Sc$_{3}$Te$_{2}$Se [P$\bar{3}$m1], ε_[0001] = -3%, uniaxial by SCAN -> DOS within ~0.2 eV of E$_{F}$ 0.704 states/eV per atom
PbCd$_{2}$Cl$_{6}$ [P$\bar{3}$1m] by r2SCAN+rVV10 -> m$_{e}$* 0.80 m_e
perovskite KZnF3 [Pm-3m] by a hybrid's calculation of manganese's light (HSE06 ΔSCF on r2SCAN+U's structure, scaled to measurement) -> E$_{em}$(Mn²⁺) 2.138 eV
In7GeIrO8 [F-43m] by r2SCAN (remark: signs depend on the cell's orientation) -> SHG coefficient d$_{14}$ 48.1 pm/V
MnFe$_{5}$RhPt (001) [P4mm] by r2SCAN -> surface energy 2.0 J/m2
Cm$_{3}$NbO$_{7}$ [Cmcm] by r2SCAN -> calculated band gap 2.4 eV
TiNi6Cd [P4/mmm] by PET-OMat-S (machine-learned potential) (remark: without LO-TO splitting) -> highest Γ-point phonon frequency 265 1/cm
Hf4C2TeS [P-6m2] by r2SCAN -> intensity reflection coefficient at 450 nm 36 %, intensity reflection coefficient at 550 nm 45 %, intensity reflection coefficient at 633 nm 54 %, intensity reflection coefficient at 650 nm 55 %
C$_{7}$H$_{14}$O$_{6}$P$_{2}$ [C2/c] by r2SCAN+rVV10 shifted to the HSE06 gap -> optical absorption edge at 1 μm⁻¹ (direct transitions only) 7.70 eV, calculated absorption onset relative to the band gap 0.21 eV, optical absorption edge at 10 μm⁻¹ (direct transitions only) 8.60 eV, direct absorption coefficient at 589 nm 0.00 per μm, ideal solar cell efficiency η (thickness L = 0.5 μm, direct absorption) 0.0 %
SrMoFeP$_{2}$ [I$\bar{4}$m2], 120-degree spiral spin configuration by PBEsol -> net magnetization 0.0 μB/atom
ZrAu6Al2 [P-3m1] by r2SCAN -> unscreened Drude plasma frequency ħω_p 4.73 eV, smallest principal value of unscreened ħω_p 3.59 eV, lowest-energy plasmon 12.02 eV, LSPR quality factor −ε′/ε″ (λ = 633 nm) 0.26, solar absorptivity of the opaque material 38 %, luminous transmittance of a 10 nm thick film 29 %
MgZn$_{2}$N$_{2}$ [P$\bar{3}$m1] by r2SCAN -> electron eff. mass (ab plane) 0.12 m_e, effective mass of electrons along the crystallographic c axis 0.11 m_e
ilmenite-type ZnTiO3 [R-3], R-3 order with 25% unlike pairs by HSE06 -> cell volume per atom 10 Å³ per atom
chalcopyrite InGaSb$_{2}$ by r2SCAN+rVV10 -> mean linear expansion coefficient α at 100 K 3.5 ppm/°C, mean linear expansion coefficient α at 200 K 5.7 ppm/°C, mean linear expansion coefficient α at room temperature 6.2 ppm/°C, mean linear expansion coefficient α at 400 K 6.4 ppm/°C, mean linear expansion coefficient α at 500 K 6.5 ppm/°C, mean linear expansion coefficient α at 700 K 6.6 ppm/°C
NaPdPSe4 [I4/mcm] by r2SCAN+rVV10 -> m* of holes parallel to the (001) plane 1.0 m_e, hole effective mass along the c axis 1.5 m_e
HgZn$_{3}$SSe$_{3}$ [Cm] by SevenNet-0 (machine-learned potential) -> cell volume per atom 24 Å³ per atom
Nb$_{2}$MnIr$_{3}$ [Cmmm], parallel spin alignment by LDA (remark: doubtful) -> cell volume per atom 14 Å³ per atom
CrNiPt [Imm2] by r2SCAN -> minimum Cr–Ni interatomic distance 2.60 Å, minimum Cr–Pt interatomic distance 2.60 Å
Ba$_{4}$SnAs$_{4}$ [P4$_{2}$/nmc] by r2SCAN+rVV10 shifted to the HSE06 gap -> ordinary index n$_{o}$ at 589 nm (E ⊥ c) 3.35, refractive index n$_{c}$ at 589 nm 3.54
Sc$_{4}$MgPtCu$_{2}$ [R$\bar{3}$m] by r2SCAN -> enthalpy of formation -0.5 eV atom⁻¹
wurtzite gallium mononitride [P6$_{3}$mc], $\mathrm{F_{i}}$ by HSE06 (remark: F_i can rearrange into a lower defect; shallow levels aren't counted) -> highest charge state in which the defect is stable 1 e, minimum stable charge -1 e
Rb$_{2}$AgCrI$_{6}$ [P$\bar{3}$m1], ferromagnetic (10$\bar{1}$1) planes stacked antiferromagnetically by r2SCAN -> net magnetization 0.0 μB/atom
Gd$_{6}$BiO$_{12}$ [R$\bar{3}$] by r2SCAN -> enthalpy of formation -3.2 eV atom⁻¹
TiWCrCo$_{3}$SnGe$_{2}$ [Pmn2$_{1}$] by r2SCAN -> highest magnetic moment on any atom 2.54 μB, magnetization 0.00 T, abs((N_↑ − N_↓)/(N_↑ + N_↓)) at E$_{F}$ 0.00 %, ferromagnetic stabilization energy relative to the lowest competing magnetic order -81.2 meV per magnetic atom